Computed values

Ba8RhAu2Sn in P2/m, 119Sn Mössbauer spectrum by r²SCAN -> Sn IS vs. CaSnO$_{3}$ or SnO$_{2}$ 2.16 mm/s, quadrupole splitting (QS) at the Sn site -1.18 mm/s, V$_{zz}$(Sn) 13.1 ×10²¹ V/m², EFG asymmetry parameter η at the Sn site 0.73
Sr8Sc in I4/mmm by r²SCAN -> magnetic moment 0.00 μ_B/atom
monoclinic Sc$_{2}$Ti$_{2}$O$_{7}$(010) in C2/m, terminated by Sc over 2 O, from the bulk band edges by HSE06 -> surface EA 2.34 eV
orthorhombic Ag$_{2}$BiInS$_{4}$ in Pmn2$_{1}$ by r²SCAN+rVV10 -> hole effective mass along [010] 0.65 mₑ, hole effective mass along [100] 1.2 mₑ, m$_{h}$* along c 1.5 mₑ
tetragonal KIn$_{2}$PTe$_{2}$ in P$\bar{4}$m2, temperature: 300 by r²SCAN+rVV10 -> lattice thermal conductivity along the most conductive direction at 300 K (BTE, r2SCAN) 2.70 W/m·K, isotropic average of the lattice thermal conductivity tensor at 300 K without isotopic disorder (phonon Boltzmann equation, r2SCAN meta-GGA) 2.18 W/m·K, r2SCAN BTE 4ph share of heat-carrying phonon scattering at T = 300 K 15.8 %, phonon mean free path at 50% cumulative lattice thermal conductivity at 300 K (BTE, r2SCAN) 15.3 nm, κ$_{ph}$,a (300 K, r2SCAN BTE) 2.70 W/m·K, lattice contribution to the thermal conductivity along b at 300 K (Boltzmann transport, r2SCAN meta-GGA) 2.70 W/m·K
CoMnTe in F-43m, (210) surface by r²SCAN -> work function Φ 3.89 eV
La3Ni2Zn9 in Immm by r²SCAN -> imaginary part of the dielectric constant due to interband transitions at 0.5 eV 101, imaginary part of the dielectric constant due to interband transitions at 0.75 eV 70, imaginary part of the dielectric constant due to interband transitions at 1 eV 48, imaginary part of the dielectric constant due to interband transitions at 1.25 eV 32, imaginary part of the dielectric constant due to interband transitions at 1.5 eV 23, imaginary part of the dielectric constant due to interband transitions at 2 eV 20
rock salt tin monophosphide in Fm$\bar{3}$m by r²SCAN -> imaginary part of the dielectric constant due to interband transitions at 0.5 eV 0.00, imaginary part of the dielectric constant due to interband transitions at 0.75 eV 0.00, imaginary part of the dielectric constant due to interband transitions at 1 eV 0.00, imaginary part of the dielectric constant due to interband transitions at 1.25 eV 0.03, imaginary part of the dielectric constant due to interband transitions at 1.5 eV 1.3, imaginary part of the dielectric constant due to interband transitions at 2 eV 40
monoclinic Mg$_{2}$HfTiN$_{4}$(20$\bar{1}$) in C2/c by the study of adsorption in HSE06+D4 (starting from r²SCAN+rVV10's structures) -> CO adsorption energy (HSE06+D4) -0.93 eV
Ga₄Co₉Ce in I4/mcm by r²SCAN + SOC -> m$_{L}$(Ce) with spins along the c direction -0.366 μB, orbital moment of Ce for a-axis magnetisation -0.347 μB
trigonal CsScVI$_{6}$ in P312 by r²SCAN+U+rVV10 -> m$_{e}$* in the ab plane 7.9 mₑ, effective mass of electrons along the crystallographic c axis 22 mₑ
HoPt2 in Fd-3m by PBE -> cell parameter a 7.671 Å; vs expt.: a = 7.586 Å (diffraction)
orthorhombic Ti$_{2}$RhIr$_{5}$ in Amm2 by r²SCAN -> Ti 3d projected DOS at the Fermi level (states/eV per Ti atom) 0.87, Rh 4d projected DOS at the Fermi level (states/eV per Rh atom) 0.49, Ir 5d projected DOS at the Fermi level (states/eV per Ir atom) 0.49
monoclinic CuSnTeO$_{6}$ in C2/c by r²SCAN -> n-type DOS effective mass 13 mₑ, conduction-band effective DOS at 300 K 1.1e+21 cm⁻³, gap to the next-higher conduction band in the same spin channel 0.00 eV, m$_{h}$* 7.6 mₑ, density of states effective mass of holes 6.6 mₑ, effective density of states in the valence band at 300 K 4.3e+20 cm⁻³
Ti3TeCl7 in P3m1 by r²SCAN+U+rVV10 -> shear modulus 9.5 GPa, Young's modulus E 23.7 GPa, Poisson coefficient 0.25, mass per unit volume 3.05 g/cm^3, modulus of hydrostatic compression 13.4 GPa, universal anisotropy factor A$_{U}$ 5.8
C7H4Br2O in P21/m, +3% biaxial strain in the (010) plane, other dimensions held by LDA -> calculated E$_{gap}$ 2.04 eV
cubic Ti$_{3}$Sn in Pm$\bar{3}$m, lanthanum-for-titanium substitution, substituted fraction x = 1/24 by LDA -> electronic DOS in a window of about ±0.4 eV centered on the Fermi energy 1.493 states/eV per atom
triclinic Sr$_{2}$CoTeO$_{6}$ in P$\bar{1}$ by HSE06 -> clamped-ion dielectric permittivity ε(∞) 3.80, refr. index 1.95, birefringence Δn 0.014, sub-gap reflectivity R 0.104, clamped-ion polarisability 14.5 Å³ per formula unit
trigonal Ca$_{2}$YS$_{3}$ in P$\bar{3}$m1, uniaxial strain ∥ [0001]: +1.5% by PBEsol -> lowest zone-center optical phonon frequency (negative if imaginary) 118.2 cm^-1
tetragonal Sr$_{4}$SeS$_{3}$ in P4/mmm, calculated at 300 K by r²SCAN+rVV10 -> cubic force at classical thermal amplitudes (% of harmonic) 17, percentage share of four-phonon interactions in the scattering of heat-conducting phonons 8, coherence contribution to lattice thermal conductivity in percent 2
tetragonal diiron boride in I4/mcm by r²SCAN -> spin moment at the Fe site 2.46 μB; vs expt.: ordered moment 1.9 μB (tetragonal CuAl2-type, for Fe)
MgAl7 in Fm-3m, (110) surface, ending in 4 Al over MgAl3 by r²SCAN -> work function Φ 4.18 eV
tetragonal ScPd$_{6}$Sb in P4/mmm by PBEsol -> elastic stiffness coefficient c$_{33}$ 245.7 GPa, elastic stiffness coefficient c$_{44}$ 87.28 GPa, Poisson's ratio ν$_{H}$ in the Hill approximation 0.329, v$_{L}$ (polycrystal) 4.966 km/s, polycrystalline shear wave velocity 2.507 km/s, θ$_{D}$^el 335.4 K
orthorhombic CaAg$_{5}$In$_{2}$ in Immm by r²SCAN -> Ca 3d projected DOS at the Fermi level (states/eV per Ca atom) 0.47, Ag 4d projected DOS at the Fermi level (states/eV per Ag atom) 0.049, In 5s projected DOS at the Fermi level (states/eV per In atom) 0.086, In 5p projected DOS at the Fermi level (states/eV per In atom) 0.71